Computed values

PBE+D3(BJ) predicts that cubic Li3Bi [Fm-3m] (-2.25% uniaxial strain along [111], other dimensions held) has a lowest optical phonon at the zone centre (negative if imaginary) of 209.5 cm⁻¹.
DFT-HSE06 gives Ba$_{3}$AsI$_{3}$ perovskite a calculated band gap of 1.36 eV.
DFT-PBEsol predicts that TaNb$_{2}$VO$_{10}$ [Pm] (12 GPa) has a lattice constant a of 3.832 Å, a lattice constant b of 3.699 Å, a lattice constant c of 12.43 Å, a density of 5.444 g/cm³, a mean distance to the nearest neighbour of 1.814 Å and a shortest distance from O to its first shell of neighbours of 1.605 Å.
DFT-r2SCAN gives NaOH (sodium hydroxide) [R3m] a calculated least direct gap of 3.87 eV.
DFT-r2SCAN predicts that U$_{2}$TaWN$_{6}$ [P$\bar{1}$] has a net moment of 0.00 μB per atom.
DFT-r2SCAN predicts that Mg$_{5}$CdBi$_{4}$ [R3m] has a density of 6.11 g/cm³ and a states at Fermi level of 0.087 per eV per atom.
DFT-r2SCAN gives YPaAl$_{2}$C$_{3}$ [P2$_{1}$/m] a net moment of 0.00 μB per atom.
AMSET without the carriers' screening of phonons (r2SCAN's bands fitted to HSE06's, with spin-orbit coupling) predicts that BaAlSiH [P3m1] has a mobility of holes at 300 K by AMSET of 78 cm²/(V s), a peak power factor with holes at 300 K by AMSET of 12.5 μW/(cm K²), a Seebeck coefficient with 10¹⁹ holes per cm³ at 300 K by AMSET of 297 μV/K, a conductivity with 10¹⁹ holes per cm³ at 300 K by AMSET of 69 S/cm, a peak figure of merit with holes at 300 K for an assumed lattice of 0.25 and a mobility of holes at 300 K by AMSET along the second-best axis of 95 cm²/(V s).
DFT-r2SCAN gives Ge$_{3}$Si [P3m1] ((0001) plane strained biaxially by -1.5%) a calculated smallest direct gap of 0.529 eV.
DFT-r2SCAN predicts that TlHgO$_{2}$ [C2] has a net moment of 0.00 μB per atom.
DFT-PBE predicts that Ba$_{3}$Lu$_{2}$O$_{5}$Cl$_{2}$ [I4/mmm] has an energy of formation of -3.02 eV per atom.
DFT (LDA) predicts that an isolated sheet of 2H-tin disulfide (3-layer) has a surface ionization energy of 6.84 eV. Experiment gives SnS2 (P-3m1) a surface ionisation energy of 6.54 eV.
DFT-r2SCAN predicts that Hg2CdS3 [C2] has a calculated least direct gap of 1.76 eV.
PET-OMat-S (machine-learned potential) gives Mg$_{2}$PbSn$_{2}$S$_{5}$ [I4/mmm] (+2% (001) biaxial strain, out-of-plane dimension fixed) an energy relative to the unstrained cell of 7.382 meV/atom and a mean in-plane stress, positive in tension of 2.428 GPa.
DFT-r2SCAN gives 1T-Li$_{2}$MnO$_{2}$ a density of 3.69 g/cm³, an energy above competing phases of 38 meV/atom and a cohesive energy of 4.34 eV/atom.
r2SCAN+rVV10 predicts that Tl2Se2Br [I4/mmm] has a net moment of 0.00 μB per atom.
DFT-r2SCAN predicts that ZrTiTc [I4mm] has a volume of 17.8 Å³ per atom.
DFT-HSE06 predicts that AlBAs$_{2}$ [R3m] has a calculated smallest direct gap of 1.195 eV.
DFT (LDA) predicts that CaMg$_{2}$Sb$_{2}$ [P$\bar{3}$m1] ((0001) plane strained biaxially by -1.5%) has a mean electron mass of 0.27 electron masses.
DFT-r2SCAN predicts that In2GaP3 [Imm2] has a net moment of 0.00 μB per atom.
DFT-r2SCAN gives SrVHO$_{2}$ [P4/mmm] a largest atomic moment of 1.26 μB, a magnetisation of 0.00 T and a lead of parallel spins over the best other order of -151 meV per magnetic atom. Measurements on it find an ordered moment of 1.56 μB (for V).
r2SCAN gives MgO/NiO/MgO/Au(100) at −2% strain a work function of 3.46 eV, an ordering energy of 146 meV, a film's stress of -3.71 N/m and a work of separation of 0.617 J/m².
DFT-r2SCAN gives LiCaRhCl6 [R3] a calculated band gap of 2.28 eV.
DFT-HSE06 gives SrAlTaO$_{5}$ [C2/c] an energy of formation of -3.16 eV per atom.
DFT-PBE gives Lu2Fe3Co [R-3m] a density of 10.42 g/cm³, an energy above competing phases of -10 meV/atom, a cohesive energy of 4.89 eV/atom and a states at Fermi level of 0.57 per eV per atom.
Boltzmann equation in PET-MAD, on a structure that the potential relaxed and DFT didn't gives cubic ruthenium ditelluride (temperature: 300) a share of the lattice thermal conductivity that is tunnelling between modes at 300 K by the Boltzmann equation in a learned potential of 2 %, a share of the heat-carrying phonons' scattering that is by four-phonon collisions at 300 K by the Boltzmann equation in a learned potential of 7 % and a free path beyond which half of the heat is carried at 300 K by the Boltzmann equation in a learned potential of 52.3 nm.
r2SCAN+rVV10 predicts that RbI2 [P4/mmm] has a density of 3.96 g/cm³, an energy above competing phases of 57 meV/atom and a cohesive energy of 2.36 eV/atom.
r2SCAN+rVV10 predicts that Y$_{2}$CuGaTe$_{4}$ [R3m] has a density of 5.84 g/cm³, an energy above competing phases of 107 meV/atom and a cohesive energy of 4.29 eV/atom.
DFT-PBEsol predicts that BaRh2P2 [I4/mmm] has a lattice constant a of 3.904 Å, a lattice constant c of 12.57 Å, a density of 7.023 g/cm³ and a mean distance to the nearest neighbour of 2.535 Å. In the lab, it shows a = 3.939, c = 12.576 Å (ThCr2Si2-type tetragonal, ceramic, 300 K, powder XRD).
DFT-r2SCAN gives B2 IrAl [Pm-3m] (-1.5% biaxial strain in the (001) plane) a density of states within about 0.2 eV of the Fermi level of 0.278 states/eV per atom, a Drude plasma energy (mean over directions) of 4.535 eV, a Drude plasma energy (in the basal plane) of 4.306 eV, a Drude plasma energy (along c) of 4.960 eV, a resistivity times mean free path, ρλ (mean over directions) of 18.84 10⁻¹⁶ Ω m² and a resistivity times mean free path, ρλ (in the basal plane) of 28.25 10⁻¹⁶ Ω m².
PET-OMAD-S+D3(BJ) (machine-learned potential) predicts that rorisite (CaFCl) [P4/nmm] (6 GPa) has a volume of 14.9 Å³ per atom. Experiment gives CaFCl (P4/nmm) at ambient pressure a volume of 17.23 Å³/atom (diffraction).
DFT-r2SCAN predicts that Ni$_{2}$Pd$_{4}$CuZn [I4/mmm] has a density of 10.50 g/cm³, a cohesive energy of 4.05 eV/atom and a states at Fermi level of 0.622 per eV per atom.